Calculations on antimonselite (Sb2Se3) with r²SCAN+rVV10 yield a density at 300 K of 5.66 g/cm³, a static bulk modulus of 24 GPa, a bulk modulus at 0 K of 24 GPa, a bulk modulus at 300 K of 21 GPa, a heat capacity at constant pressure at 300 K of 122.0 J/(mol K) and a specific heat at 300 K of 0.254 J/(g K). As measured, it has a density of 5.8 g/cm³ (orthorhombic), a bulk modulus of 32.7 GPa (powder, pressure-volume equation of state) and a heat capacity of 127 J/(mol K) (298 K).
With DFT-r2SCAN, we obtain for BaGe2O5 in Cmce a density at 300 K of 6.04 g/cm³, a static bulk modulus of 105 GPa, a bulk modulus at 0 K of 101 GPa, a bulk modulus at 300 K of 96 GPa, a heat capacity at constant pressure at 300 K of 151.2 J/(mol K) and a specific heat at 300 K of 0.417 J/(g K).
Calculations on ε-Cu3Sn in Pmmn with DFT-r2SCAN yield a density at 300 K of 8.99 g/cm³, a static bulk modulus of 123 GPa, a bulk modulus at 0 K of 120 GPa, a bulk modulus at 300 K of 112 GPa, a heat capacity at constant pressure at 300 K of 101.2 J/(mol K) and a specific heat at 300 K of 0.327 J/(g K). Experiment gives it a density of 8.9 g/cm³ (orthorhombic Cu3Ti type), a bulk modulus of 113.8 GPa (ultrasonic pulse-echo) and a heat capacity of 101 J/(mol K) (orthorhombic Cu3Ti type).
Calculations on V3SrO7 in No. 62 with r²SCAN+U yield a density at 300 K of 3.83 g/cm³, a static bulk modulus of 17 GPa, a bulk modulus at 0 K of 21 GPa, a bulk modulus at 300 K of 23 GPa, a heat capacity at constant pressure at 300 K of 202 J/(mol K) and a specific heat at 300 K of 0.575 J/(g K).
Calculations on Ba2ZnO3 in C2/c with DFT-r2SCAN yield a density at 300 K of 6.08 g/cm³, a static bulk modulus of 81 GPa, a bulk modulus at 0 K of 79 GPa, a bulk modulus at 300 K of 76 GPa, a heat capacity at constant pressure at 300 K of 135.0 J/(mol K) and a specific heat at 300 K of 0.348 J/(g K).
Calculations on Ca3Ta2O8 in C2/c with DFT-r2SCAN yield a density at 300 K of 5.49 g/cm³, a static bulk modulus of 109 GPa, a bulk modulus at 0 K of 106 GPa, a bulk modulus at 300 K of 104 GPa, a heat capacity at constant pressure at 300 K of 254 J/(mol K) and a specific heat at 300 K of 0.416 J/(g K).
Calculations on Mg2Si in No. 62 with DFT-r2SCAN yield a density at 300 K of 2.13 g/cm³, a static bulk modulus of 59 GPa, a bulk modulus at 0 K of 58 GPa, a bulk modulus at 300 K of 56 GPa, a heat capacity at constant pressure at 300 K of 70.5 J/(mol K) and a specific heat at 300 K of 0.920 J/(g K). In experiments on Mg2Si (Fm-3m), the bulk modulus is 55 GPa and the heat capacity is 68.01 J/(mol K) (300 K). In experiments on Mg2Si (fluorite, Fm-3m), the density is 1.94 g/cm³ (293 K).
Calculations on CuCaO2 in No. 123 with DFT-r2SCAN yield a density at 300 K of 4.76 g/cm³, a static bulk modulus of 127 GPa, a bulk modulus at 0 K of 123 GPa, a bulk modulus at 300 K of 119 GPa, a heat capacity at constant pressure at 300 K of 85.6 J/(mol K) and a specific heat at 300 K of 0.630 J/(g K). Measurements on CuCaO2 (P4/mmm) find a bulk modulus of 96 GPa.